In experiments on In2HgSe4 (I-4), the band gap is 1.58 eV (experimental column of Table 2). PBE0 predicts that defect chalcopyrite In₂HgSe₄ (r2SCAN+rVV10 optimized structure) has a calculated VBM–CBM gap of 2.04 eV.
r2SCAN+rVV10 predicts that Sr4As3 (space group I-43d) has an unscreened plasma frequency of 1.71 eV, a root mean square (RMS) electron velocity on the Fermi surface of 1.87 ×10⁵ m/s and a resistivity–mean free path product (ρλ) of 35.3 ×10⁻¹⁶ Ω m².